DFT results

Formula, Symmetry, Case, measured, Method, Remark, Result
beta-FeTiH, No. 51, "double counting: fixed, kelvin: 600", -, PBEsol+DMFT at 600 K with a fixed double counting, -, "magnetic ions' share of the states at the poorer edge of the gap by DMFT, taken as 0 if there is no gap or a wide band sets it 0.0 %"
CsLiO, P21/c, -, -, r²SCAN+rVV10, -, calculated least direct gap 3.23 eV
orthorhombic Pt2B, No. 58, -, -, r2SCAN, -, shear modulus 63 GPa; Young's modulus 175 GPa
hexagonal lithium iodate, -, -, -, HSE06, -, calculated least direct gap 5.22 eV
trigonal Nb4Ta3B2C6, No. 164, -, -, r2SCAN, -, net moment 0.00 μB/atom
Nowotny–Juza lithium zinc phosphide, -, pressurized to 8 GPa, -, LDA (VWN), -, mean electron mass 0.31 m_e
rhombohedral BaTiO3, R3m, -3% uniaxial strain along [0001], unstrained BaTiO3 (R3m): volume 12.83 Å³/atom (diffraction), PBEsol, -, volume 12.4 Å³/atom
rhombohedral potassium azide, No. 166, -, -, PBEsol, -, hole mass (harmonic mean over directions) 2.206 m_e; shear modulus (Hill average) 4.72 GPa; Young's modulus (Hill average) 13.03 GPa; elastic constant C11 22.23 GPa; elastic constant C12 10.30 GPa
rock-salt strontium sulphide, No. 225, pressurized to 3 GPa, SrS (Fm-3m) at ambient pressure: band gap 4.1 eV (298 K), GW (G0W0 from PBE), -, calculated band gap 3.92 eV
cubic Hg3Ca, No. 221, -, -, r2SCAN, -, density 10.66 g/cm³; energy above competing phases 30 meV/atom; cohesive energy 1.27 eV/atom; states at Fermi level 0.48 per eV per atom
perovskite neodymium manganite, -, -, -, r2SCAN, 4f moments left out, net moment 0.80 μB/atom
InGaS3, R3m, -, -, r²SCAN+rVV10, -, "hole mass in the heaviest direction 26.75 mₑ; holes' distance to the next band at their edge 0.27 eV; electrons' least distance to the next band, among the states near their edge 2.08 eV; holes' least distance to the next band, among the states near their edge 0.00 eV; distance from the electrons' edge to the other spin's 0.00 eV; distance from the holes' edge to the other spin's 0.00 eV"